DFT results

compound & space group & functional & remark & result & lab value \\
\hline
Ba2LaRuO6 & P-1 & PBEsol0 & not the ground state & theoretical largest spacing between adjacent energy levels near the Fermi level 2.857 eV; theoretical HOMO-LUMO gap 2.857 eV; largest single-site spin moment (m_max) 1.890 μB & ordered moment = 1.96 μB (powder, for Ru, neutron diffraction) \\
CrBi2TlO6 & R3 & r2SCAN+U & - & magnetization 0.25 T & - \\